Simulation summary

| formula | symmetry | functional | Debye characteristic temperature [K] | lab value |
|---|---|---|---|---|
| fcc Ir | Fm-3m | r2SCAN0 | 482 | Debye temperature 420 K (calorimetric, fit of specific heat) |
| CaF2 | Fm-3m | HSEsol | 521 | Debye temperature 474 K (representative value) |
| BaMn2P2 | I4/mmm | HSE06+D3 | 340 | Debye temperature 348 K (ThCr2Si2-type tetragonal, single crystal, calorimetric, low-temperature heat capacity) |
| K (potassium) | Im-3m | HSE06+D3 | 108 | Debye temperature 91 K (calorimetric, limit T to 0 K) |
| chromium aluminum carbide MAX phase | P6_3/mmc | HSE06+D3 | 703 | Debye temperature 673 K (211 MAX phase, calorimetric) |